Calculated properties

HSE12s gives Li<sub>4</sub>AgCl<sub>5</sub> (R3m) (-2% uniaxial strain along [1-100]) a calculated band gap of 4.39 eV.
r2SCAN+U predicts that cubic Rb<sub>2</sub>MnF<sub>6</sub> has a rms displacement along one axis at 298 K (Rb) of 0.150 Å, a rms displacement along one axis at 298 K (Mn) of 0.129 Å and a rms displacement along one axis at 298 K (F) of 0.164 Å.
r²SCAN predicts that AgPN2 (I-42d) has an isochoric specific heat at 298 K of 0.395 J/(g K).
r2SCAN+U gives NiAs<sub>2</sub>O<sub>6</sub> (P-31m) a Neel temperature of 19 K, a mean field temperature of 25 K, a Curie Weiss temperature of -25 K, a magnon bandwidth of 6.9 meV, a fastest magnon speed of 4.4 km/s and a slowest magnon speed of 3.2 km/s. When it is measured, the Néel temperature is 30 K.
HISS predicts that Mg<sub>2</sub>Rh<sub>3</sub>In (Cmmm) has a density of states within about 0.4 eV of the Fermi level of 0.308 states/eV per atom.
r2SCAN+U gives BaBiCoO<sub>4</sub> (P-1) (remark: Some of its fitted couplings may be false, so none of these values can be relied on) a mean spins with what they induce (Co) of 4 μB.
r2SCAN with HSE06 band edges gives In vacancy in Ba8In8O19 (Cm) (site 2a at 0.75 0 0.33) (remark: further charges may be stable) a zero phonon line (electron capture at charge 0) of 1.57 eV, a relaxation energy (electron capture at charge 0) of 0.81 eV, a mean phonon energy (electron capture at charge 0) of 39 meV, a lower bound on the Huang Rhys factor (electron capture at charge 0) of 20.9, a classical barrier to nonradiative capture (electron capture at charge 0) of 0.18 eV and an emission peak if radiative (electron capture at charge 0) of 0.76 eV.
r2SCAN + SOC gives holes in CuInS2 (R3m) (remark: The undoped crystal's own electrons and holes change the coefficient by 10 μV/K or more up to 10²⁰ per cm³ at 300 K, up to 10²⁰ at 600 K and up to 10²¹ at 900 K, and the second set's often at heavier doping and lower temperature too. Those values, of which some even have their sign reversed, hang on the overlap, and on giving electrons and holes the same relaxation time. r2SCAN can close a real gap. HSE06 gives these bands a gap of 0.02 eV) a Seebeck coefficient at 300 K (doping 1e+18 per cm³) of -31 μV/K, a Seebeck coefficient at 300 K (doping 1e+19 per cm³) of -25 μV/K, a Seebeck coefficient at 300 K (doping 1e+20 per cm³) of 32 μV/K and a Seebeck coefficient at 300 K (doping 1e+21 per cm³) of 55 μV/K.
r²SCAN gives ordered Sr<sub>0.5</sub>Ca<sub>0.5</sub>TcO<sub>4</sub> (I-4) a net magnetic moment of 0.00 μB/atom.
r2SCAN with HSE06 band edges predicts that an O<sub>N</sub> center in ordered ZnGe<sub>0.5</sub>Si<sub>0.5</sub>N<sub>2</sub> (P2<sub>1</sub>) (site 2a at 0.06 0.34 0.9, in equilibrium with the phases into which the crystal would decompose) has a formation energy with Fermi level in mid gap of 0.25 eV.
r2SCAN + SOC gives electrons in cubic PbTiO<sub>3</sub> (Pm-3m) a Seebeck coefficient at 300 K (doping 1e+18 per cm³) of -685 μV/K, a Seebeck coefficient at 300 K (doping 1e+19 per cm³) of -487 μV/K, a Seebeck coefficient at 300 K (doping 1e+20 per cm³) of -289 μV/K and a Seebeck coefficient at 300 K (doping 1e+21 per cm³) of -99 μV/K.
GGA-PBEsol gives IrPd<sub>7</sub> (Fm-3m) a longitudinal speed of sound in a polycrystal of 4.920 km/s, a transverse speed of sound in a polycrystal of 2.344 km/s and an elastic Debye temperature of 322.3 K.
r²SCAN gives Sc<sub>2</sub>Fe<sub>3</sub>Si<sub>3</sub> (P4/nmm) a density of 4.77 g/cm³, an energy above competing phases of 19 meV/atom, a cohesive energy of 5.07 eV/atom and a states at Fermi level of 0.43 per eV per atom.
r2SCAN+rVV10 gives H<sub>2</sub>O (C222<sub>1</sub>) a field gradient Vzz (O) of 8.10 ×10²¹ V/m², a field gradient's asymmetry (O) of 0.84, a quadrupole coupling size (O) of 5.01 MHz and a highest NQR line (O) of 1.36 MHz.
r2SCAN + SOC predicts that Mn2PtAu4 (C2/m) has a spin magnetisation of 0.88 T.
r2SCAN+rVV10 predicts that Fm-3m Pt(110) on Pnma LaAsTe(001) (remark: this method failed a lab check: work of separation) has a work of separation of 2.56 J/m².